Ta2CrRh9 (space group P-3m1)
functional: BEEF-vdW
mean atomic volume: 15 Å³/atom

FeNi2PdN (space group P4/mmm)
functional: r2SCAN
mean atomic volume: 11 Å³/atom

BaHf(PO4)2 (space group P-3)
functional: r2SCAN
mean atomic volume: 14 Å³/atom

In2Bi2Se5 (space group P-3m1), -1.5% biaxial strain in the (0001) plane
functional: BEEF-vdW
mean atomic volume: 29 Å³/atom

Cs4CaNi3F12 (space group R-3m)
functional: r²SCAN+U
mean atomic volume: 17 Å³/atom

AuSnIn2 (space group Pm)
functional: N12
mean atomic volume: 24 Å³/atom

kremersite ((NH4)2FeCl5·H2O)
functional: r²SCAN+U+rVV10
mean atomic volume: 12 Å³/atom
observed: volume = 12.57 Å³/atom (diffraction)

WPd2 (space group Immm)
functional: EAM (force field)
mean atomic volume: 16 Å³/atom

Ag2CdGeSeTe3 (space group Cm), +1% uniaxial strain along [100]
functional: HSE06
mean atomic volume: 31 Å³/atom

LaYPd4Ga2 (space group Pmc21)
functional: r2SCAN
mean atomic volume: 19 Å³/atom

Al6C3N2 (space group R-3m)
functional: r2SCAN
mean atomic volume: 11 Å³/atom
observed: volume = 11.08 Å³/atom (diffraction)

ordered CdSe0.25Te0.75 (space group I-42m)
functional: LDA
mean atomic volume: 32 Å³/atom